Calculated properties

HISS run on Hf2Se [P63/mmc] finished: volume = 20.7 Å³ per atom
r2SCAN run on Cs2TaBr3ClI2 [Fmm2] finished: volume = 38.2 Å³ per atom
r2SCAN run on Ca2LaY [P4mm] finished: volume = 39.1 Å³ per atom
r2SCAN run on ScMnF5 [C2/c] finished: volume = 14.1 Å³ per atom
optB86b-vdW run on zinc-blende HgSe finished: volume = 29.8 Å³ per atom [expt.: volume 27.98 Å³/atom (diffraction)]
r2SCAN run on Na3BiCr2S6 [C2/m] finished: volume = 19.9 Å³ per atom
r²SCAN+rVV10 run on RhTaMoO7 [Cc] finished: volume = 11.2 Å³ per atom
r²SCAN+rVV10 run on BaScP [P4/nmm] finished: volume = 31.2 Å³ per atom
r2SCAN run on Sc3Ni2RhSn3 [P-62m] finished: volume = 18.0 Å³ per atom
r²SCAN+rVV10 run on BaAs [C2/m] finished: volume = 33.0 Å³ per atom
r2SCAN run on Ca6Pd5Sn [Immm] finished: volume = 22.6 Å³ per atom
PET-OMat-S+D3(BJ) (machine-learned potential) run on ZnSiPAs [I212121] finished: volume = 20.0 Å³ per atom
HSE06 run on beta-SnS [Cmcm], biaxially strained by +1% in the (001) plane finished: volume = 24.8 Å³ per atom [expt.: unstrained SnS (Pnma): volume 24.31 Å³/atom (diffraction)]
PBEsol run on WNbGeSi3 [Cm] finished: volume = 14.3 Å³ per atom
r2SCAN run on BaLaAu2 [P4/mmm] finished: volume = 29.4 Å³ per atom
PBEsol run on Hf2Si [I4/mcm] finished: volume = 18.1 Å³ per atom